Calculated properties

When V2SiO4 (space group Fd-3m) is calculated with r2SCAN+U, the mean field temperature is 665 K and the Curie Weiss temperature is -2050 K. We ran DFT-r2SCAN on NiMg14SrO16 (space group Pmmm) and found that its mean field temperature is 250 K, its Curie Weiss temperature is -233 K, its magnon bandwidth is 69 meV and its fastest magnon speed is 45 km/s. When IrThBa2O6 (space group Fm-3m) is calculated with DFT-r2SCAN, the mean field temperature is 315 K, the Curie Weiss temperature is 315 K and the magnon bandwidth is 222 meV. When YFeIn (space group C2/m) is calculated with DFT-r2SCAN, the mean field temperature is 1010 K, the Curie Weiss temperature is 868 K, the magnon bandwidth is 402 meV and the fastest magnon speed is 31 km/s. We ran DFT-r2SCAN on AuRuS2O8 (space group P-1) and found that its mean field temperature is 80 K, its Curie Weiss temperature is -84 K, its magnon bandwidth is 42 meV and its fastest magnon speed is 33 km/s. When WFeO3F2 (space group Cmcm) is calculated with r2SCAN+U, the mean field temperature is 15 K and the Curie Weiss temperature is -17 K. We ran DFT-r2SCAN on TcNaF5 (space group C2/c) and found that its mean field temperature is 76 K and its Curie Weiss temperature is -74 K. In experiments on AgCrS2 (R3m), the Curie-Weiss temperature is -55 K. We ran DFT-r2SCAN on AgCrS2 (space group P63/mmc) and found that its mean field temperature is 121 K, its Curie Weiss temperature is 92 K, its magnon bandwidth is 36 meV and its fastest magnon speed is 2.8 km/s. We ran r2SCAN+U on V2MnSrNa2O8 (space group P21/c) and found that its mean field temperature is 9.4 K and its Curie Weiss temperature is 7.8 K.